Calculated properties

r²SCAN+rVV10 predicts that orthorhombic BeCs₂Se₂ (#65) has a constant-volume heat capacity at 50 K of 74.5 J/(mol K), a constant-volume heat capacity at 100 K of 94.5 J/(mol K), a constant-volume heat capacity at 200 K of 109.0 J/(mol K), a constant-volume heat capacity at 298 K of 114.5 J/(mol K), a constant-volume heat capacity at 600 K of 121.0 J/(mol K) and a constant-volume heat capacity at 1000 K of 123.0 J/(mol K).
r2SCAN meta-GGA predicts that Tm2O3 (Ia-3) has a constant-volume heat capacity at 50 K of 18.0 J/(mol K), a constant-volume heat capacity at 100 K of 44.0 J/(mol K), a constant-volume heat capacity at 200 K of 81.5 J/(mol K), a constant-volume heat capacity at 298 K of 100.0 J/(mol K), a constant-volume heat capacity at 600 K of 117.5 J/(mol K) and a constant-volume heat capacity at 1000 K of 122.0 J/(mol K). In the lab, it shows a heat capacity of 116.7 J/(mol K) (298.15 K, evaluated compilation).
r2SCAN meta-GGA predicts that rhombohedral TbNaS₂ (#166) has a constant-volume heat capacity at 50 K of 24.8 J/(mol K), a constant-volume heat capacity at 100 K of 59.6 J/(mol K), a constant-volume heat capacity at 200 K of 86.0 J/(mol K), a constant-volume heat capacity at 298 K of 93.2 J/(mol K), a constant-volume heat capacity at 600 K of 98.0 J/(mol K) and a constant-volume heat capacity at 1000 K of 99.2 J/(mol K).
r2SCAN meta-GGA predicts that orthorhombic CoP (#62) has a constant-volume heat capacity at 50 K of 4.2 J/(mol K), a constant-volume heat capacity at 100 K of 18.0 J/(mol K), a constant-volume heat capacity at 200 K of 36.0 J/(mol K), a constant-volume heat capacity at 298 K of 42.8 J/(mol K), a constant-volume heat capacity at 600 K of 48.0 J/(mol K) and a constant-volume heat capacity at 1000 K of 49.2 J/(mol K).
r²SCAN+rVV10 predicts that orthorhombic Al₂CaSe₄ (#66) has a constant-volume heat capacity at 50 K of 53.9 J/(mol K), a constant-volume heat capacity at 100 K of 103.6 J/(mol K), a constant-volume heat capacity at 200 K of 145.6 J/(mol K), a constant-volume heat capacity at 298 K of 159.6 J/(mol K), a constant-volume heat capacity at 600 K of 170.8 J/(mol K) and a constant-volume heat capacity at 1000 K of 172.9 J/(mol K).
r²SCAN+rVV10 gives Rb6MgS4 (P63mc) a constant-volume heat capacity at 50 K of 128 J/(mol K), a constant-volume heat capacity at 100 K of 205 J/(mol K), a constant-volume heat capacity at 200 K of 251 J/(mol K), a constant-volume heat capacity at 298 K of 263 J/(mol K), a constant-volume heat capacity at 600 K of 272 J/(mol K) and a constant-volume heat capacity at 1000 K of 273 J/(mol K).
r2SCAN meta-GGA predicts that orthorhombic V₂Nb₄Si₅ (#72) has a constant-volume heat capacity at 50 K of 29 J/(mol K), a constant-volume heat capacity at 100 K of 109 J/(mol K), a constant-volume heat capacity at 200 K of 202 J/(mol K), a constant-volume heat capacity at 298 K of 238 J/(mol K), a constant-volume heat capacity at 600 K of 264 J/(mol K) and a constant-volume heat capacity at 1000 K of 271 J/(mol K).
r2SCAN meta-GGA gives triclinic La₂GeO₇C (#2) a constant-volume heat capacity at 50 K of 37 J/(mol K), a constant-volume heat capacity at 100 K of 96 J/(mol K), a constant-volume heat capacity at 200 K of 161 J/(mol K), a constant-volume heat capacity at 298 K of 196 J/(mol K), a constant-volume heat capacity at 600 K of 242 J/(mol K) and a constant-volume heat capacity at 1000 K of 261 J/(mol K).